First-principles data

At the HSE06 hybrid DFT level, Cd2Cs2Po2S (space group C2/m) shows a V/N of 40.2 A^3/atom. According to DFT (PBEsol), GaInN3Sc (space group P3m1) (at 3 GPa) has a V/N of 10.9 A^3/atom. At the r2SCAN meta-GGA level, Nb4CoPt3 (space group Pmm2) shows a V/N of 15.9 A^3/atom. At the r2SCAN+rVV10 level, Sn2(SO4)F2·H2O (space group P21/c) shows a V/N of 13.0 A^3/atom. As measured, Sn2(SO4)F2·H2O (P21/c) has a volume of 13.54 Å³/atom (diffraction). At the r2SCAN meta-GGA level, MgHg3Se2Te2 (space group Cmm2) shows a V/N of 31.8 A^3/atom. According to HSE06 hybrid DFT, HgMgTe2 (space group R3m) has a V/N of 34.5 A^3/atom. According to r2SCAN meta-GGA, BaGa2Ni4Y2 (space group C2/m) has a V/N of 19.1 A^3/atom. According to r2SCAN meta-GGA, Al3CuDy (space group I4mm) has a V/N of 17.9 A^3/atom.